When the titanium molybdenum nitride TiMoN₂ [P6̄m2] is calculated with PBEsol, the elastic constant C13 is 146.0 GPa, the elastic constant C33 is 763.1 GPa, the elastic constant C44 is 222.2 GPa, the VRH Poisson's ratio is 0.221, the polycrystalline longitudinal elastic wave velocity v_l is 9.269 km s⁻¹ and the aggregate shear-wave velocity V_S is 5.550 km s⁻¹.

When SnSi₄C₅ [P3m1] (+3.38% shear deformation between [11̄00] and [112̄0]) is calculated with PBE, the conduction-band effective mass is 0.34 m_0.

When InTe (tetragonal TlSe-type, I4/mcm) is measured, the band gap is 0.4 eV (77 K, scanning tunnelling spectroscopy). When the indium telluride InTe [R3m] is calculated with GLLB-SC, the theoretical direct band gap is 0.774 eV.

We ran r2SCAN+rVV10 on the Y-Mn-Cu compound Y₂Mn₃Cu [R3̄m] and found that its mass per unit volume is 5.92 g/cm^3, its crystal binding energy relative to isolated atoms is 3.95 eV atom⁻¹ and its DOS at E_F is 0.75 per eV per atom.

When laurionite-type PbOHI is calculated with HSE06, the theoretical minimum direct energy gap is 3.81 eV.

When the Na-Mg-Pd-Pt compound NaMg₂PdPt₂ [P4/mmm] is calculated with r²SCAN, the room-temperature resistivity is 4.3 μΩ·cm.

We ran HSE06 on the sodium samarium oxide NaSmO₂ [C2/c] and found that its mass per unit volume is 5.79 g/cm^3 and its energy above the convex hull of competing phases is 12 meV atom⁻¹.

When the zinc manganese oxide ZnMnO₃ [R3̄] is calculated with r²SCAN, the mass per unit volume is 5.75 g/cm^3 and the crystal binding energy relative to isolated atoms is 4.53 eV atom⁻¹.

When Ti2Si [I4/mcm] is calculated with r²SCAN, the E_f is -0.71 eV atom⁻¹.

We ran r2SCAN+U on LiNiF2 [I41/amd] and found that its largest atomic magnetic moment is 0.98 Bohr magnetons, its volume magnetization μ_0M is 0.00 T and its energy of the lowest non-ferromagnetic order relative to the ferromagnetic state is -10 meV per magnetic atom.

When the manganese iron molybdenum oxide Mn₂FeMoO₆ [P1] is calculated with r2SCAN+U, the E_f is -1.90 eV atom⁻¹.

We ran r²SCAN on KCrTe2 [P-3m1] and found that its E_f is -0.82 eV atom⁻¹.

We ran PBEsol on rock-salt CaS (under uniaxial strain of -1.2% in the [001] direction) and found that its hole effective mass (harmonic mean over directions) is 0.470 m_0, its G_VRH is 42.89 GPa, its E_Hill is 105.2 GPa, its strain-induced change in total energy is 1.414 meV atom⁻¹ and its uniaxial stress (tension positive) is -1.714 GPa.

We ran r2SCAN, from the optical spectrum on the scandium bismuth antimonide Sc₂BiSb [R3̄m] and found that its ω_p,intra is 2.58 eV.

We ran r2SCAN+D4 on the hafnium titanium chloride HfTiCl₄ [Pmn2₁] and found that its magnetic moment per atom is 0.00 Bohr magnetons per atom.

As measured, unstrained CdTeMoO6 (tetragonal, P-421m) has a band gap of 3.59 eV. When CdTeMoO₆ [P4̄2₁m] (+2.4% biaxial strain parallel to (001)) is calculated with HSE06@PBE (remark: doubtful: the step to a band edge, which was taken from another method's bands, may not hold here), the theoretical E_g is 4.61 eV.

We ran an independent-particle absorption spectrum (r2SCAN+rVV10, shifted to HSE06's gap) on BaAs2 [P21/c] and found that its Δn(589 nm) is 0.721, its n at 589 nm is 3.78 and its theoretical blueshift of the optical absorption onset from the electronic band gap is 0.40 eV.

When the (114) facet of lithium lead zinc oxide Li₂PbZnO₄ [I4̄] is calculated with r2SCAN+rVV10 (remark: may be polar), the specific surface energy is 1.35 J m-2.

When the calcium nitride CaN₂ [I4/mmm] is calculated with r²SCAN, the E_f is -0.65 eV atom⁻¹.

We ran r²SCAN on TiCrAs2 [P-3m1] and found that its E_f is -0.73 eV atom⁻¹.

When D022 Al₃Nb [I4/mmm] (under uniaxial strain of +2% in the [110] direction) is calculated with PBEsol (remark: doubtful), the room-temperature resistivity is 23.9 μΩ·cm.

When the cesium gallium telluride CsGaTe₂ [I4̄m2] is calculated with r2SCAN+rVV10, averaged at 300 K, the average effective mass of holes is 0.89 m_0.

When ThOF [F-43m] is calculated with r2SCAN+rVV10, the volume per atom is 15.2 Å³ per atom.

When Ac2NiMnO6 [I4/m] (double counting: following, kelvin: 600) is calculated with PBEsol+DMFT at 600 K, the smaller of the magnetic-ion shares of the valence and conduction band edge states in DMFT, taken as 0 when no gap exists or a wide band sets it is 39 %.

We ran r2SCAN+rVV10 on Tl₂BrCl [R3̄m] and found that its pressure dependence of the mean index of refraction d⟨n⟩/dP is 52.62 10⁻³ per GPa, its stress-optical constant C_max is 245.14 per TPa, its highest AO figure of merit for longitudinal acoustic waves is 229.28 10⁻¹⁵ s³/kg and its largest Brillouin scattering figure of merit n⁷p²/ρv is 2281 10⁻⁹ m² s/kg.

In the lab, unstrained CdTe (F-43m) shows a highest zone-centre phonon of 141 cm⁻¹ (Raman scattering). When zinc-blende CdTe [F-43m] (+1% biaxial strain in the (001) plane) is calculated with LAK (remark: without LO-TO splitting), the highest phonon wavenumber at q = 0 (without LO–TO splitting) is 129 cm⁻¹.

When Ga0.75Al0.25As (alloy, F-43m) is measured, the band gap is 1.81 eV (film, 300 K, direct, reflectivity). When the gallium aluminum arsenide Ga₃AlAs₄ [P4̄m2] is calculated with HSE06@PBE, the theoretical direct band gap is 1.227 eV.

We ran r2SCAN+U+rVV10 on rhombohedral perovskite CrLaO₃ and found that its electron density-of-states effective mass is 6.36 m_0, its closest approach in energy of the next band to the lowest conduction band in the vicinity of the CBM is 0.00 eV, its smallest principal value of the conduction-band effective mass tensor is 0.95 m_0, its maximum directional electron effective mass is 1.06 m_0, its energy separation to the next conduction band at the CBM is 0.86 eV and its density of states effective mass of holes m_dh is 8.67 m_0.

In experiments on SrF2 (fluorite, Fm-3m), the surface energy is 0.356 J/m² (controlled cleavage). When the (001) facet of orthorhombic SrF₂ (14.8 Å slab) is calculated with PET-MAD-S 1.6 (machine-learned potential), the specific surface energy is 0.64 J m-2.

We ran HSE06 on the thallium beryllium fluoride Tl₅Be₃F₁₁ [P3m1] and found that its theoretical minimum direct energy gap is 5.02 eV.

When Ruddlesden-Popper SnBa₂O₄ (under uniaxial strain of +0.8% in the [001] direction) is calculated with optB88-vdW (remark: doubtful), the hole effective mass (harmonic mean over directions) is 1.368 m_0.

Experimentally, TiN (Fm-3m) at ambient pressure has a Young's modulus of 350 GPa. Experimentally, TiN (cubic, Fm-3m) at ambient pressure has a shear modulus of 192 GPa, a C11 of 625 GPa and a C12 of 165 GPa. We ran PBEsol on rock-salt TiN [Fm-3m] (at 5 GPa) and found that its average DOS within approximately ±0.2 eV of the Fermi level is 0.394 states/eV per atom, its mean magnitude of the group velocity on the Fermi surface is 7.443 10⁵ m/s, its G_VRH is 213.8 GPa, its E_Hill is 525.5 GPa, its elastic constant C11 is 700.3 GPa and its elastic constant C12 is 134.6 GPa.